Simulation summary

Experiment gives GaAs (F-43m) at ambient pressure a volume of 22.59 Å³/atom (diffraction). ZB gallium(III) arsenide (at 8 GPa) was studied in Tersoff (force field), where its volume equals 20.7 Å3/atom.